## C2N2Se (space group Cmce)
HSE06+D3(BJ) results
average volume per atom: 20.4 Å³ per atom
experiment: C2N2Se (Pbca): volume 20.38 Å³/atom (diffraction)

## Sc2RuIr (space group P4/mmm)
r2SCAN results
average volume per atom: 16.4 Å³ per atom

## Mg5Bi (space group Pmmn)
r2SCAN results
average volume per atom: 23.8 Å³ per atom

## KTlCu2Br4 (space group I222)
r²SCAN+rVV10 results
average volume per atom: 29.0 Å³ per atom

## BiSn2Te3 (space group Immm)
r²SCAN+rVV10 results
average volume per atom: 32.0 Å³ per atom

## orthorhombic SiSe2 (space group Ibam)
rev-vdW-DF2 results
average volume per atom: 27.8 Å³ per atom
experiment: volume 28.28 Å³/atom (diffraction)

## SbInO3 (space group R3c)
MACE-MPA-0 (machine-learned potential) results
average volume per atom: 16.0 Å³ per atom

## Ba2PtO4 (space group Cmmm)
PBEsol results
average volume per atom: 19.1 Å³ per atom

## Hg2MnZnS2Se2 (space group Cm)
r2SCAN results
remark: not the ground state
average volume per atom: 24.8 Å³ per atom

## NaCrSnSe4 (space group Pm)
r²SCAN+rVV10 results
average volume per atom: 24.9 Å³ per atom

## Cu2ReCl6 (space group R-3)
r²SCAN+rVV10 results
average volume per atom: 21.1 Å³ per atom

## Sr2Fe2CP2 (space group C2/m)
r2SCAN results
average volume per atom: 17.4 Å³ per atom

## SmRhP (space group I4_1md)
PBEsol results
average volume per atom: 18.9 Å³ per atom

## Na2FeIrO6 (space group R-3)
r²SCAN+U results
average volume per atom: 10.9 Å³ per atom

## Sb4O2S3 (space group P-1)
r²SCAN+rVV10 results
average volume per atom: 23.9 Å³ per atom

## CaLa3Ga4 (space group P4/mmm)
r2SCAN results
average volume per atom: 26.3 Å³ per atom